Hg substituting for Ga in rhombohedral LaGaO3 (R-3c) (1 in 6) was studied in r²SCAN, where its lattice constant a equals 5.613 Å, its lattice constant c equals 13.59 Å, its mean distance from the doped site to its 6 nearest neighbours equals 2.198 Å and its change in volume per atom equals 4.808 %. 3R-CS2Ta2 (+2% equibiaxial strain in (0001)) was studied in r2SCAN+D3(BJ), where its lattice constant a equals 3.339 Å, its lattice constant c equals 25.21 Å, its density equals 8.963 g/cm³, its mean distance to the nearest neighbour equals 2.347 Å, its shortest distance from C to its first shell of neighbours equals 2.252 Å and its longest distance from C to its first shell of neighbours equals 2.252 Å. Measurements on unstrained CS2Ta2 (3-layer polytype, R-3m) find a = 3.276, c = 25.62 Å (powder). CdIn3Ir2Sr4 (Cm) was studied in r²SCAN (remark: doubtful: the k-mesh, or the interpolation on it, may be too coarse), where its lattice constant a equals 12.02 Å, its lattice constant b equals 4.346 Å and its lattice constant c equals 12.09 Å. Within r2SCAN+rVV10, MoSeTe5V2 (Cm) is found to have a lattice constant a of 6.149 Å, a lattice constant b of 10.61 Å, a lattice constant c of 7.206 Å, a density of 6.721 g/cm³, a mean distance to the nearest neighbour of 2.619 Å and a β of the conventional cell of 106.0 °. BaSr2CaSe4 (P2/m) (-3% uniaxial strain along [100]) was studied in HSE06, where its lattice constant a equals 7.475 Å, its lattice constant b equals 4.483 Å, its lattice constant c equals 7.781 Å, its density equals 4.512 g/cm³, its mean distance to the nearest neighbour equals 3.082 Å and its shortest distance from Sr to its first shell of neighbours equals 3.053 Å. AsIn2N (P-4m2) (-1.6% equibiaxial strain in (001)) was studied in r²SCAN, where its lattice constant a equals 3.862 Å, its lattice constant c equals 5.651 Å, its density equals 6.277 g/cm³, its mean distance to the nearest neighbour equals 2.321 Å, its shortest distance from N to its first shell of neighbours equals 2.239 Å and its longest distance from N to its first shell of neighbours equals 2.239 Å. Within r²SCAN, CaPdAlSi2 (I-4m2) is found to have a lattice constant a of 4.084 Å and a lattice constant c of 10.52 Å. AlB2-type NbB2 (P6/mmm) was studied in PBE, where its lattice constant a equals 3.110 Å and its lattice constant c equals 3.325 Å. When NbB2 (P6/mmm) is measured, a = 3.086, c = 3.306 Å (AlB2 type, X-ray diffraction). AuBiLa (P6_3/mmc) was studied in r²SCAN, where its lattice constant a equals 4.785 Å and its lattice constant c equals 17.34 Å. Within PBEsol, Ho2O2Sb (I4/mmm) is found to have a lattice constant a of 3.790 Å, a lattice constant c of 13.25 Å, a density of 8.439 g/cm³, a mean distance to the nearest neighbour of 2.449 Å and a shortest distance between two atoms of 2.194 Å. In experiments on it, a = 3.828 Å (single crystal, 293 K, single-crystal X-ray diffraction). Within r2SCAN+D3(BJ), ordered WS0.75Se1.25 (P3m1) is found to have a lattice constant a of 3.247 Å, a lattice constant c of 25.66 Å, a density of 8.694 g/cm³, a mean distance to the nearest neighbour of 2.468 Å, a shortest distance from Se to its first shell of neighbours of 2.518 Å and a longest distance from Se to its first shell of neighbours of 2.525 Å. Within HSE06, substitutional Al on the Ga site (site 1 of 3) in ordered In0.625Ga0.375P (R3m) (dopant: Al, 11.1%) is found to have a lattice constant a of 4.056 Å, a lattice constant c of 79.77 Å, a mean distance from the doped site to its 4 nearest neighbours of 2.424 Å and a change in volume per atom of -0.025 %. Within PBEsol, CoCuFeNi (Pmm2) (+3% equibiaxial strain in (001)) is found to have a lattice constant a of 2.533 Å, a lattice constant b of 8.286 Å, a lattice constant c of 4.273 Å, a density of 8.778 g/cm³, a mean distance to the nearest neighbour of 2.481 Å and a shortest distance from Cu to its first shell of neighbours of 2.480 Å. ZrNbSe3Te (Pm) (+1.5% biaxial strain in the (001) plane) was studied in r2SCAN+rVV10, where its lattice constant a equals 6.465 Å, its lattice constant b equals 3.724 Å, its lattice constant c equals 12.65 Å, its density equals 5.981 g/cm³, its mean distance to the nearest neighbour equals 2.670 Å and its shortest distance from Te to its first shell of neighbours equals 2.819 Å. Within r²SCAN, Ba3GaIn2Mg3 (P-62m) (+3% equibiaxial strain in (11-20)) is found to have a lattice constant a of 8.306 Å, a lattice constant c of 5.240 Å, a density of 4.287 g/cm³, a mean distance to the nearest neighbour of 3.240 Å, a shortest distance from Ba to its first shell of neighbours of 3.420 Å and a longest distance from Ba to its first shell of neighbours of 4.362 Å. OSc3Zr (Cm) was studied in r²SCAN, where its lattice constant a equals 10.32 Å, its lattice constant b equals 6.464 Å, its lattice constant c equals 5.750 Å, its density equals 4.192 g/cm³, its mean distance to the nearest neighbour equals 2.313 Å and its β of the conventional cell equals 90.04 °. Within r²SCAN, Mg3BN3 (P4/mmm) (at 12 GPa) is found to have a lattice constant a of 2.994 Å, a lattice constant c of 7.648 Å, a density of 3.046 g/cm³, a mean distance to the nearest neighbour of 1.718 Å, a shortest distance from Mg to its first shell of neighbours of 1.973 Å and a longest distance from Mg to its first shell of neighbours of 2.180 Å. Measurements on Mg3BN3 (hexagonal, Mg3BN3(I), low-pressure phase, P63/mmc) find a density of 2.39 g/cm³. B2 RhGa (Pm-3m) was studied in SCAN, where its lattice constant a equals 2.989 Å. Experiment gives it a = 3.01 Å (CsCl type). ErPt3 (Pm-3m) was studied in optB88-vdW, where its lattice constant a equals 4.101 Å. Experiment gives ErPt3 (Pm-3m) a = 4.05 Å (ordered Cu3Au type). Cd3SSnTe3 (P3m1) was studied in HSE06, where its lattice constant a equals 4.721 Å, its lattice constant c equals 14.11 Å, its density equals 5.310 g/cm³, its mean distance to the nearest neighbour equals 2.770 Å, its shortest distance from S to its first shell of neighbours equals 2.560 Å and its longest distance from S to its first shell of neighbours equals 2.730 Å. Within BEEF-vdW, OsSb2 (Pnnm) is found to have a lattice constant a of 6.043 Å, a lattice constant b of 6.801 Å and a lattice constant c of 3.267 Å. Measurements on OsSb2 (Pnnm) find a = 5.941, b = 6.687, c = 3.211 Å (diffraction, on the paper's own axes). Within r²SCAN, PdTa4 (I4/m) (under 5 GPa) is found to have a lattice constant a of 7.123 Å, a lattice constant c of 3.357 Å, a density of 16.19 g/cm³, a mean distance to the nearest neighbour of 2.795 Å, a shortest distance from Ta to its first shell of neighbours of 2.788 Å and a longest distance from Ta to its first shell of neighbours of 3.357 Å. BiFS (P6_3mc) was studied in r²SCAN, where its lattice constant a equals 4.043 Å, its lattice constant c equals 9.227 Å, its density equals 6.613 g/cm³ and its mean distance to the nearest neighbour equals 2.557 Å. Cs3FH2 (Immm) (under 1.5 GPa) was studied in r²SCAN, where its lattice constant a equals 4.259 Å, its lattice constant b equals 6.036 Å, its lattice constant c equals 12.86 Å, its density equals 4.215 g/cm³, its mean distance to the nearest neighbour equals 2.991 Å and its mean distance from the Cs site to its 6 nearest neighbours equals 3.021 Å. Ti4Ta4SiGe3 (Amm2) (-1.2% biaxial strain in the (100) plane) was studied in PBEsol, where its lattice constant a equals 5.342 Å, its lattice constant b equals 5.250 Å, its lattice constant c equals 13.91 Å, its density equals 9.885 g/cm³, its mean distance to the nearest neighbour equals 2.575 Å and its shortest distance from Ge to its first shell of neighbours equals 2.550 Å. Within HSE06, K2SrCr2O8 (R-3m) is found to have a lattice constant a of 5.702 Å, a lattice constant c of 21.11 Å, a density of 3.333 g/cm³, a mean distance to the nearest neighbour of 1.856 Å and a mean distance from K to its 10 nearest neighbours of 2.918 Å. Experiment gives K2SrCr2O8 (R-3m) a = 5.678, c = 21.027 Å (298 K, powder X-ray diffraction). Substitutional Sb on the Te site (site 3 of 6) in BeCd3Mg2Te6 (P3m1) (dopant: Sb, 16.7%) was studied in r²SCAN, where its lattice constant a equals 4.446 Å, its lattice constant c equals 22.83 Å, its mean distance from the doped site to its 4 nearest neighbours equals 2.842 Å and its change in volume per atom equals -0.438 %. Mo3ReSn4W4 (Amm2) was studied in r²SCAN, where its lattice constant a equals 4.499 Å, its lattice constant b equals 4.499 Å, its lattice constant c equals 21.99 Å, its density equals 12.57 g/cm³ and its mean distance to the nearest neighbour equals 2.736 Å. Within r²SCAN, substitutional Y on the Rh site in Rh3W (P6_3/mmc) (1/18 substitution) is found to have a lattice constant a of 5.534 Å, a lattice constant c of 4.402 Å, a mean distance from the doped site to its 12 nearest neighbours of 2.829 Å and a change in volume per atom of 3.634 %. Within HSE06, Cd2SSe3Sn (Cm) is found to have a lattice constant a of 8.681 Å, a lattice constant b of 8.579 Å, a lattice constant c of 7.005 Å, a density of 4.911 g/cm³, a mean distance to the nearest neighbour of 2.506 Å and a β of the conventional cell of 127.4 °. Within LDA, F4MgSr (P2_1) is found to have a lattice constant a of 7.316 Å, a lattice constant b of 16.601 Å, a lattice constant c of 7.649 Å and a cell angle β of 104.98 degrees. Substitutional Br on the F site (site 3 of 4) in Ba2F4O3W (Cc) (1/16 substitution) was studied in HSE06, where its lattice constant a equals 11.56 Å, its lattice constant b equals 9.572 Å, its lattice constant c equals 7.274 Å, its mean distance from the doped site to its 8 nearest neighbours equals 3.160 Å and its change in volume per atom equals 3.744 %.